{"compound": "strontium calcium indium oxide SrCaIn4O8", "space_group": "R3m, rhombohedral", "method": "r²SCAN", "elastic modulus c11 [GPa]": 188, "elastic modulus c12 [GPa]": 107, "elastic modulus c13 [GPa]": 93.6, "elastic modulus c33 [GPa]": 187, "elastic modulus c44 [GPa]": 28.4, "elastic modulus c14 [GPa]": 11.9}
{"compound": "Sn4(C2O4)(PO4)2", "space_group": "P21/c, monoclinic", "method": "r²SCAN", "bulk elastic modulus [GPa]": 19}
{"compound": "intermetallic La4In3Ga", "space_group": "Pmm2, orthorhombic", "method": "r²SCAN", "ρλ along the worst axis [×10⁻¹⁶ Ω m²]": 58.8, "spin polarization of the current [%]": 1}
{"compound": "strontium tin selenide Sr2SnSe3", "space_group": "C2/c, monoclinic", "method": "r2SCAN+rVV10", "elastic modulus c44 [GPa]": 15.6, "elastic modulus c55 [GPa]": 38.8, "elastic modulus c66 [GPa]": 14.0, "elastic modulus c15 [GPa]": -15.5, "elastic modulus c25 [GPa]": -0.3, "elastic modulus c35 [GPa]": 14.5}
{"compound": "cesium thallium cobalt bromide CsTlCo2Br6", "space_group": "C2/c, monoclinic", "method": "r2SCAN+U+rVV10", "E_hull [meV atom⁻¹]": 60, "D_calc [g cm⁻³]": 4.62, "ΔH_f (incl. SOC) [eV/atom]": -0.955}
{"compound": "cesium rubidium magnesium chloride CsRb2Mg2Cl7", "space_group": "I4/mmm, tetragonal", "method": "r2SCAN+rVV10 shifted to the HSE06 gap", "static refractive index n(0)": 1.67, "optical permittivity ε_opt": 2.78, "real part of the complex refractive index at 589 nm": 1.69, "zero-frequency electronic birefringence Δn(0)": 0.001, "optical anisotropy Δn (589 nm)": 0.002, "Abbe number (ν_d)": 51}
{"compound": "calcium titanium rhodium boride Ca2TiRh5B2", "space_group": "P4/mbm, tetragonal", "method": "r²SCAN", "Ti NQCC (absolute value) [MHz]": 10.4, "highest-frequency Ti NQR line [MHz]": 2.23, "electric field gradient V_zz at B [×10²¹ V/m²]": 0.06, "EFG asymmetry parameter η at the B site": 0.60, "B NQCC (absolute value) [MHz]": 0.062, "highest-frequency B NQR line [MHz]": 0.033}
{"compound": "NH4Be2(BO3)F2", "space_group": "R3", "method": "r2SCAN+rVV10", "electric field gradient V_zz at N [×10²¹ V/m²]": 1.06, "EFG asymmetry parameter η at the N site": 0.00, "N NQCC (absolute value) [MHz]": 0.525, "highest-frequency N NQR line [MHz]": 0.394, "electric field gradient V_zz at B [×10²¹ V/m²]": 2.62, "EFG asymmetry parameter η at the B site": 0.00}
{"compound": "CdI2-type cobalt(II) bromide", "lab value": "CoBr2 (P-3m1): band gap 3.0 eV (film, 1 layer, scanning tunnelling spectroscopy)", "method": "HSE06", "theoretical minimum direct energy gap [eV]": 3.54}
{"compound": "(110)-oriented intermetallic Hf2Zn surface", "space_group": "I4/mmm, tetragonal", "method": "r²SCAN", "work function Φ [eV]": 4.3}
{"compound": "intermetallic Y2IrGa3", "space_group": "P63/mmc, hexagonal", "method": "r²SCAN", "400–700 nm absorption cross section per volume of a sphere in water in the small-particle limit [μm²/μm³]": 11, "700–1350 nm absorption cross section per volume of a sphere in water in the small-particle limit [μm²/μm³]": 3.9}
{"compound": "zinc tin selenide Zn2SnSe4", "space_group": "I-4, tetragonal", "system": "Se self-interstitial, at the allowed chemical potentials that minimize its formation energy", "method": "r2SCAN+rVV10 with HSE06 band edges", "ΔE_f(q = +3) with the Fermi energy at the VBM [eV]": 1.42, "ΔE_f(q = +2) with the Fermi energy at the VBM [eV]": 0.92, "ΔE_f(q = +1) with the Fermi energy at the VBM [eV]": 1.45, "ΔE_f(q = 0) with the Fermi energy at the VBM [eV]": 1.97, "ΔE_f(q = -1) with the Fermi energy at the VBM [eV]": 4.08, "ΔE_f(q = -2) with the Fermi energy at the VBM [eV]": 5.91}
{"compound": "intermetallic Ba2MgAu3Zn4", "space_group": "P-4m2, tetragonal", "method": "r²SCAN", "interband part of Im ε(ω) at a photon energy of 0.5 eV": 76, "interband part of Im ε(ω) at a photon energy of 0.75 eV": 48, "interband part of Im ε(ω) at a photon energy of 1 eV": 34, "interband part of Im ε(ω) at a photon energy of 1.25 eV": 28, "interband part of Im ε(ω) at a photon energy of 1.5 eV": 20, "interband part of Im ε(ω) at a photon energy of 2 eV": 13}
{"compound": "SrLaO2(O2)", "space_group": "Cm, monoclinic", "system": "(11-2) surface", "method": "r²SCAN", "remark": "may be polar", "surface energy σ [J/m2]": 0.6}
{"compound": "In2SeS", "space_group": "R3m, rhombohedral", "method": "r2SCAN+rVV10", "shear modulus [GPa]": 19.0, "Young's modulus [GPa]": 48.6, "Poisson's ratio (μ)": 0.28, "D_calc [g cm⁻³]": 5.70, "incompressibility K [GPa]": 34.9, "elastic anisotropy (universal index)": 0.47}
{"compound": "Ca2Y3Te4Cl2", "space_group": "P-3m1", "method": "r2SCAN+rVV10", "lowest plasma energy ħω_p over all polarisations [eV]": 0.24, "E_p,mid/E_p,max of the three principal plasma energies": 1, "planar-surface α_s [%]": 54, "visible light transmittance of a film 200 nm thick [%]": 14, "plasmonic FOM (−Re ε/Im ε) at 555 nm": 0.00, "optical reflectance for 555 nm light [%]": 6}
{"compound": "Pt3GeO8", "space_group": "C2/m", "method": "HSE06", "formation energy [eV/atom]": -0.8}
{"compound": "manganese titanium telluride MnTi4Te8", "space_group": "C2/m, monoclinic", "method": "r2SCAN+rVV10", "d ln μ/d ln V of the magnetic moment μ": 1.51, "incompressibility K [GPa]": 38.5}
{"compound": "Ba2Ca2P2O", "space_group": "I4/mmm, tetragonal", "method": "r2SCAN+rVV10 shifted to the HSE06 gap", "static refractive index n(0)": 2.65, "optical permittivity ε_opt": 7.03, "real part of the complex refractive index at 589 nm": 2.82, "zero-frequency electronic birefringence Δn(0)": 0.192, "optical anisotropy Δn (589 nm)": 0.004, "E_onset (direct absorption, α = 1/μm) [eV]": 1.16}
{"compound": "intermetallic Ni2PtCu5", "space_group": "I4/mmm, tetragonal", "method": "r²SCAN", "mean imaginary part of the interband dielectric function from 800 to 2500 nm": 46}
{"compound": "Na3LaSc2Te6", "space_group": "C2/m", "method": "r2SCAN+rVV10", "5p-projected electron count per Te site in the occupied bands": 4.8, "occupied Te 5p band centre relative to the VBM [eV]": -1.88}
{"compound": "a-Ge32As13Se55 (at.%)", "method": "r2SCAN+rVV10", "remark": "a learned potential made the glass", "material density [g cm⁻³]": 4.472, "Young's modulus [GPa]": 20.595, "average coordination number Z": 2.773, "mean bond distance [Å]": 2.416, "formation energy relative to the pure elements [eV/atom]": -0.136}
{"compound": "HfNi2N", "space_group": "P21/c", "method": "r²SCAN", "remark": "the magnetic order is undecided", "net magnetic moment μ [μ_B/atom]": 0.3}
{"compound": "PrCoBN", "space_group": "P4/nmm", "method": "phonons alone in r2SCAN, at 300 K", "r2SCAN electron mean free path at 300 K, including any spin-orbit correction [nm]": 10.3, "electron-phonon resistivity ρ_e-ph at T = 300 K [μΩ·cm]": 32.55}